Simulation summary

| Crystal | Space group | System | Method | Remark | Result | measured |
|---|---|---|---|---|---|---|
| beta-sodium azide | - | +2% uniaxial strain along [0001] | PBEsol | doubtful | lowest q = 0 optical phonon frequency ν_opt (minus sign if imaginary) 120.8 cm-1 | - |
| Al2InP3 | I-4m2 | - | PBEsol | - | lowest q = 0 optical phonon frequency ν_opt (minus sign if imaginary) 84.31 cm-1; average lattice thermal conductivity at 300 K 28.68 W/(m K); in-plane (⊥ c) lattice thermal conductivity at 300 K 33.02 W/(m K); mean κ_lat of the monoisotopic crystal at T = 300 K 28.74 W/(m K) | - |
| Ti2MoHfN4 | P4mm | - | SevenNet-0 (machine-learned potential) | - | lowest q = 0 optical phonon frequency ν_opt (minus sign if imaginary) 48.93 cm-1 | - |
| Rh3YC | Pm-3m | - | PBEsol | - | lowest q = 0 optical phonon frequency ν_opt (minus sign if imaginary) 119.5 cm-1 | - |
| palladium ditelluride (PdTe2) | P-3m1 | +1.6% biaxial strain in the (0001) plane, other dimensions held | PBEsol | - | lowest q = 0 optical phonon frequency ν_opt (minus sign if imaginary) 71.29 cm-1; phonon-limited in-plane resistivity ρ_ab at 300 K 18.85 uOhm cm; phonon-limited resistivity along the c axis at 300 K 23.73 uOhm cm; dimensionless electron–phonon coupling λ_el-ph 0.524; mean free path of electrons at 300 K 7.473 nm | unstrained PdTe2 (CdI2 type, P-3m1): resistivity = 60 μΩ cm (ceramic, 300 K, electrical resistivity); unstrained PdTe2 (CdI2-type, P-3m1): resistivity = 70 μΩ cm (single crystal, in the basal plane, 300 K, electrical transport); unstrained PdTe2 (P-3m1): electron–phonon coupling constant = 0.572 (by McMillan's formula, McMillan equation) |
| AlGaN2 | R3m | - | PBEsol | - | lowest q = 0 optical phonon frequency ν_opt (minus sign if imaginary) 175.8 cm-1 | - |
| Ge2STe | Pm | - | PET-OMat-S (machine-learned potential) | - | lowest q = 0 optical phonon frequency ν_opt (minus sign if imaginary) 65.70 cm-1 | - |
| antifluorite Li2S | Fm-3m | +3% biaxial strain in the (110) plane, other dimensions held | PET-MAD-S 1.6 (machine-learned potential) | - | lowest q = 0 optical phonon frequency ν_opt (minus sign if imaginary) 276.5 cm-1 | - |